DFT results

AgH4C2N3O2 (space group P2_1/c) | revPBE0 | calculated smallest direct gap: 4.640 eV
orthorhombic CsPbBr3, -2% uniaxial strain parallel to [001] | DD-r2SCANH | calculated smallest direct gap: 4.750 eV
Zr3S2Se4 (space group R3), -1% uniaxial strain parallel to [0001] | DD-RSH-CAM | calculated smallest direct gap: 1.914 eV
WZ InP, +0.75% uniaxial strain parallel to [1-100] | r2SCAN0 | calculated smallest direct gap: 2.416 eV | energy relative to the unstrained cell: 0.420 meV/atom | uniaxial stress, positive in tension: 0.730 GPa [observed: InP (P63mc): band gap = 1.42 eV (nanostructure, 300 K, photoluminescence)]
ScAgF4 (space group P21/c), (110) surface, 9.7 Å film | HISS | calculated smallest direct gap: 5.134 eV
Rb2PbCl6 (space group P-3m1) | DFT-HSE06 | calculated smallest direct gap: 2.654 eV
Ge (space group P4_32_12), (001) plane strained biaxially by +3%, remaining dimensions unchanged | DFT-HSE06 | calculated smallest direct gap: 0.585 eV | energy relative to the unstrained cell: 20.63 meV/atom | mean in-plane stress, positive in tension: 4.938 GPa
CsTaO3 (space group R-3) | TASK | calculated smallest direct gap: 5.511 eV